Simulation summary

[r2SCAN shifted to the HSE06 gap] wurtzite SiC: ordinary refractive index at 589 nm = 2.54, refractive index along the c axis at 589 nm = 2.61; vs experiment: refractive index 2.648 (at 546.1 nm, in the basal plane, minimum deviation), refractive index 2.7237 (at 546.1 nm, along c, minimum deviation)
[r2SCAN+rVV10 shifted to the HSE06 gap] Rb2BeGeCl6 (space group R3m): ordinary refractive index at 589 nm = 1.78, refractive index along the c axis at 589 nm = 1.73